Ba3N [P63/mcm], (10-10) surface, outermost layer Ba, subsurface BaN
functional: r2SCAN+rVV10
surface energy: 0.27 J/m²

2D heterostructure GaS/WSe2
functional: r2SCAN+rVV10
binding energy: 14.91 meV/Å²
spacing: 3.516 Å
interface dipole: -0.02 eV

NbMnB2 [Pnma]
functional: r2SCAN meta-GGA
energy of formation: -0.57 eV per atom

HfFe4Al8 [I4/mmm]
functional: DFT-LDA
volume: 13.2 Å³ per atom

crystalline TiWN2 on an amorphous ZrO2 substrate, with 4.5 O/nm² at the interface
functional: r2SCAN with HSE06 band edges
remark: a learned potential made the glass; doubtful
hole barrier: 3.387 eV

Ca5Au4Pb [P4/mmm]
functional: HSE06 hybrid DFT
remark: doubtful: it includes the strain energy of another functional's geometry
energy of formation: -0.71 eV per atom

CoPt3 [Pm-3m]
functional: HSE06 hybrid DFT
volume: 14.6 Å³ per atom
lab value: volume 14.06 Å³/atom (diffraction)

dimorphite (tetraarsenic trisulfide) [Pnma]
functional: r2SCAN+rVV10
electron density of states mass: 1.3 m_e
effective density of conduction states at 300 K: 3.6e+19 per cm³
distance to the next conduction band: 0.22 eV
hole mass: 1.3 m_e
hole density of states mass: 2.1 m_e
effective density of valence states at 300 K: 7.7e+19 per cm³

Pd7Cu2Zn2 [C2/m]
functional: r2SCAN meta-GGA
states at the Fermi level per eV per atom of its element (Pd 4d): 0.42
states at the Fermi level per eV per atom of its element (Cu 3d): 0.13
states at the Fermi level per eV per atom of its element (Zn 3d): 0.006

HgCd3Te4 [I-42m]
functional: r2SCAN and r2SCAN+rVV10
remark: signs depend on the cell's orientation
ions' part of the Pockels coefficient (r63): 1.86 pm/V
ions' part of the Pockels coefficient (r41): 1.70 pm/V

rhombohedral BaNiF6(10-10) covered by orthorhombic Ba2ZnSb2(010)
functional: r2SCAN+rVV10
work of separation: 3.39 J/m²
shortest distance across: 1.94 Å
interface dipole: -4.00 eV

Fe2Au5As3 [P21]
functional: r2SCAN+rVV10
largest atomic moment: 2.86 μB
magnetisation: 0.00 T
size of the spin polarisation at Fermi level: 0.00 %
lead of parallel spins over the best other order: -18 meV per magnetic atom

Sr8Mg [I4/mmm]
functional: r2SCAN meta-GGA
resistivity times mean free path along worst axis: 45.0 ×10⁻¹⁶ Ω m²

Sc12Co6Al [Im-3], (110) surface
functional: r2SCAN meta-GGA
work function: 3.56 eV

ZrPdZnAl [F-43m]
functional: r2SCAN meta-GGA
bulk modulus: 139 GPa

C15 TiCo2 [Fd-3m]
functional: r2SCAN meta-GGA
density: 7.36 g/cm³
energy above competing phases: 48 meV/atom
cohesive energy: 4.94 eV/atom
states at Fermi level: 0.72 per eV per atom

Li2Pd3Au7 [Fmmm]
functional: Ziman's formula (on r2SCAN's electron-phonon coupling, with PBEsol's spin-orbit correction)
rise of the phonon-limited resistivity with temperature at 300 K in r2SCAN, with any correction for spin-orbit coupling: 0.350 % per K

DyCuGe [P63mc]
functional: B3LYP
Debye temperature: 300 K

MnFeSe4 [P2/m]
functional: r2SCAN+rVV10
electrons per atom (filled shells, Mn 3d): 5.3
band centre from the Fermi level (filled shells, Mn 3d): -3.57 eV
electrons per atom (filled shells, Fe 3d): 6.5
band centre from the Fermi level (filled shells, Fe 3d): -3.13 eV
electrons per atom (filled shells, Se 4p): 4.5
band centre from the Fermi level (filled shells, Se 4p): -3.39 eV

Mg2Ge3O8 [C2/m], hole transport
functional: HSE06 + spin-orbit coupling
Seebeck coefficient at 300 K (doping 1e+18 per cm³): 781 μV/K
Seebeck coefficient at 300 K (doping 1e+19 per cm³): 583 μV/K
Seebeck coefficient at 300 K (doping 1e+20 per cm³): 385 μV/K
Seebeck coefficient at 300 K (doping 1e+21 per cm³): 194 μV/K

GaAl3N4 [Amm2]
functional: PET-MAD-S 1.6 (machine-learned potential)
volume: 10.7 Å³ per atom

La2CuAu3 [Fmmm]
functional: r2SCAN meta-GGA
resistivity times mean free path along worst axis: 19.1 ×10⁻¹⁶ Ω m²

KLi2UBr6 [C2/c]
functional: r2SCAN+U
field gradient Vzz (K): 0.94 ×10²¹ V/m²
field gradient's asymmetry (K): 0.79
quadrupole coupling size (K): 1.37 MHz
highest NQR line (K): 0.752 MHz
field gradient Vzz (Li): -0.014 ×10²¹ V/m²
field gradient's asymmetry (Li): 0.95

Sn3Sb4 [P-43m]
functional: HSE06 hybrid DFT
theoretical least direct gap: 0.42 eV
theoretical band gap with spin-orbit coupling: 0.24 eV
theoretical least direct gap with spin-orbit coupling: 0.26 eV

Ca4Pt2Zn3 [C2/m]
functional: r2SCAN meta-GGA
reflectance (450 nm): 53 %
reflectance (550 nm): 65 %
reflectance (633 nm): 64 %
reflectance (650 nm): 64 %

Pnma PtSi(101) on Pnma PbBr2(001)
functional: r2SCAN+rVV10 with HSE06 band edges
remark: this method failed a lab check: a barrier's change between two metals on one substrate
electron barrier: 1.35 eV
hole barrier: 2.17 eV

Ca3LaIr [C2/m]
functional: r2SCAN meta-GGA
interband ε2 (3 eV): 7.5
interband ε2 (5 eV): 4.6

In2O3 [Pbcn], +1.5% uniaxial strain along [010]
functional: r2SCAN+D4
static permittivity: 13.5

Cu2ZnSiSSe3 [Cm], (010) surface, 3.8 Å film
functional: HSE06 hybrid DFT
mean distance to the nearest neighbour: 2.252 Å
distance between the film's outermost nuclei: 3.713 Å
shortest distance between two atoms: 2.175 Å

tetragonal WSi2(110) covered by cubic SrF2(111)
functional: r2SCAN+rVV10
remark: this method missed its lab check
electronic permittivity of the film along the normal: 2.18

Sr2(PO4)I [P21/c]
functional: r2SCAN meta-GGA
shear modulus: 18.0 GPa
Young's modulus: 45.7 GPa
Poisson ratio: 0.27
density: 4.13 g/cm³
hydrostatic bulk modulus: 30.2 GPa
universal anisotropy index: 2.0

BaNi5Ge2 [Immm]
functional: r2SCAN meta-GGA
mean Bader charge (Ba): 1.15 e
mean Bader charge (Ni): -0.17 e
mean Bader charge (Ge): -0.15 e